{"compound": "AgBSe2", "space_group": "I-42d", "method": "r²SCAN+rVV10", "magnetization M [μB per atom]": 0.0}
{"compound": "EuGe2-type SrGe₂", "system": "(101̄1) facet", "method": "DFT-PBE", "surface formation energy [J m⁻²]": 0.6}
{"compound": "cubic double perovskite Pb₂MgWO₆", "method": "DFT-HSE06", "volume [A^3/atom]": 13, "measured": "Pb2MgWO6 (Pnma): volume = 12.88 Å³/atom (diffraction)"}
{"compound": "ZnCdTe₂", "space_group": "P4̄m2, no. 115", "method": "DFT-PBEsol", "c13 [GPa]": 38.18, "c33 [GPa]": 61.72, "c44 [GPa]": 24.28, "Voigt-Reuss-Hill Poisson ratio ν_VRH": 0.325, "longitudinal sound speed in the polycrystalline material [km s⁻¹]": 3.468, "polycrystalline shear wave velocity [km s⁻¹]": 1.764}
{"compound": "RbClF₆", "space_group": "R3̄, no. 148", "method": "DFT-HSE06", "calculated minimum direct energy gap [eV]": 4.61}
{"compound": "Cd₂SSe", "space_group": "R3̄m, no. 166", "system": "neutral interstitial cadmium, 28-atom supercell", "method": "DFT-PBE", "largest atomic shift in the host crystal [Å]": 0.497}
{"compound": "ScN", "space_group": "I4/mmm, no. 139", "system": "silicon substituting for nitrogen, -3% biaxial strain in the (001) plane, 1/16 doping", "method": "DFT-PBE", "calculated E_gap (HOMO-LUMO) [eV]": 0.000}
{"compound": "PbGeCl₂F₂", "space_group": "Cm, no. 8", "method": "DFT-r2SCAN", "volume [A^3/atom]": 20}
{"compound": "Hf₅Si₃N", "space_group": "P6₃/mcm, no. 193", "method": "r²SCAN+rVV10", "D_calc [g/cm3]": 11.39, "energy relative to the most stable decomposition products [meV atom⁻¹]": -17, "energy of cohesion [eV per atom]": 6.99, "density of states at the Fermi level [per eV per atom]": 0.30}
{"compound": "TiSiC₂", "space_group": "R3m, no. 160", "system": "+0.75% (0001) biaxial strain", "method": "HSEsol", "calculated E_g^dir [eV]": 2.234}
{"compound": "AgAl₃", "space_group": "Pm3̄m, no. 221", "method": "PET-OMAD-S (machine-learned potential)", "volume [A^3/atom]": 16}
{"compound": "tetragonal PtS", "system": "P = 10 GPa", "method": "DFT-PBEsol", "length of lattice vector a [Å]": 3.356, "unit-cell edge length c [Å]": 6.086, "D_calc [g/cm3]": 11.00, "mean nearest-neighbor separation [Å]": 2.265, "shortest S–X distance (X in the first shell) [Å]": 2.265, "maximum distance from S to its first-shell neighbors [Å]": 2.265, "measured": "PtS (cooperite, P42/mmc) at ambient pressure: a = 3.47, c = 6.12 Å, density = 10.2 g/cm³ (calculated from X-ray cell)"}
{"compound": "La2Al3GeH2", "space_group": "P1", "method": "DFT-r2SCAN", "D_calc [g/cm3]": 4.89, "energy relative to the most stable decomposition products [meV atom⁻¹]": 31, "energy of cohesion [eV per atom]": 3.98, "density of states at the Fermi level [per eV per atom]": 0.37}
{"compound": "YSc₂GaN₄", "space_group": "Cmmm, no. 65", "method": "DFT (LDA)", "remark": "doubtful: it includes the strain energy of another functional's geometry", "enthalpy of formation [eV per atom]": -1.7}
{"compound": "CsNa₂Au₃As₂", "space_group": "R3̄m, no. 166", "method": "r²SCAN+rVV10", "magnetization M [μB per atom]": 0.0}
{"compound": "Si₂ON₂", "space_group": "Cc, no. 9", "method": "DFT-r2SCAN", "volume [A^3/atom]": 11, "measured": "Si2ON2 (Cmc21): volume = 11.70 Å³/atom (diffraction)"}
{"compound": "NaCrH4", "space_group": "P21", "method": "DFT-r2SCAN", "D_calc [g/cm3]": 2.23, "energy of cohesion [eV per atom]": 2.40}
{"compound": "CoNiSi₄", "space_group": "R3̄m, no. 166", "method": "DFT-r2SCAN", "volume [A^3/atom]": 13}
{"compound": "zinc-blende GaSb", "system": "-2% uniaxial strain parallel to [001]", "method": "DFT-PBEsol", "calculated band gap [eV]": 0.0, "measured": "unstrained GaSb (ZnS type, F-43m): band gap = 0.7 eV (298 K)"}
{"compound": "GaN₂Cl₃", "space_group": "P6₃mc, no. 186", "method": "r²SCAN+D4", "enthalpy of formation [eV per atom]": -0.9}
{"compound": "BiMgO(BO3)", "space_group": "Pnma", "method": "HSE06, on the structure from r²SCAN+rVV10, of the electrons alone, at long wavelengths", "HSE06 refractive index": 1.897, "HSE06-calculated refractive-index anisotropy Δn": 0.143}
{"compound": "Al₂BP₃", "space_group": "I4̄m2, no. 119", "method": "DFT-PBEsol", "lowest Γ-point phonon frequency excluding acoustic modes (imaginary reported as negative) [1/cm]": 117.8, "average lattice thermal conductivity at 300 K [W/m·K]": 44.57, "phonon thermal conductivity perpendicular to the c-axis at 300 K [W/m·K]": 49.44, "Tr(κ_L)/3 at 300 K with zero isotopic mass variance [W/m·K]": 44.89}
{"compound": "CaAg2SnPo4", "space_group": "I-42m", "method": "r²SCAN+rVV10", "D_calc [g/cm3]": 6.55, "energy relative to the most stable decomposition products [meV atom⁻¹]": 171, "energy of cohesion [eV per atom]": 3.00}
{"compound": "MAX-phase Mn₂GaC", "system": "double counting: fixed, kelvin: 600", "method": "PBEsol+DMFT at 600 K with a fixed double counting", "minimum of the magnetic-ion character at the VBM and at the CBM (DMFT, 0 if gapless or if the gap is set by a wide band) [%]": 0.0}
{"compound": "NaMg₂Pt₂", "space_group": "I4/mmm, no. 139", "method": "a learned potential, on a structure that the potential relaxed and DFT didn't", "MLIP-relaxed volume (no DFT relaxation) [A^3/atom]": 20.11, "ΔE_f with both energy and relaxation from an ML potential instead of DFT [eV per atom]": -0.352, "ΔE_MLIP vs. competing phases (MLIP-relaxed, not DFT-relaxed) [meV atom⁻¹]": 306}
{"compound": "HBO₂", "space_group": "P2₁, no. 4", "method": "DFT-HSE06", "calculated minimum direct energy gap [eV]": 9.15}
{"compound": "Cs₃SbS₂F₄", "space_group": "P1, no. 1", "method": "DFT-r2SCAN", "D_calc [g/cm3]": 3.96, "energy relative to the most stable decomposition products [meV atom⁻¹]": 71, "energy of cohesion [eV per atom]": 3.53}
{"compound": "NaCuFe₂Se₃S", "space_group": "Cm, no. 8", "method": "DFT-r2SCAN", "largest altermagnetic splitting between spin-up and spin-down bands [eV]": 0.33, "average altermagnetic spin splitting [eV]": 0.079, "altermagnetic (AM) stabilisation energy ΔE = min(E_non-AM) − min(E_AM) [meV per magnetic atom]": 1.2}
{"compound": "Ta₃TiC₄", "space_group": "Pm3̄m, no. 221", "method": "DFT-PBE", "volume [A^3/atom]": 11}
{"compound": "CsNa(BF4)2", "space_group": "R-3", "method": "DFT-r2SCAN", "static ε_r": 4}
{"compound": "Li₂IrC", "space_group": "Immm, no. 71", "method": "DFT-r2SCAN", "calculated band gap [eV]": 0.0}
{"compound": "RbAu₄InS₄", "space_group": "F222, no. 22", "method": "r²SCAN+rVV10", "volume [A^3/atom]": 25}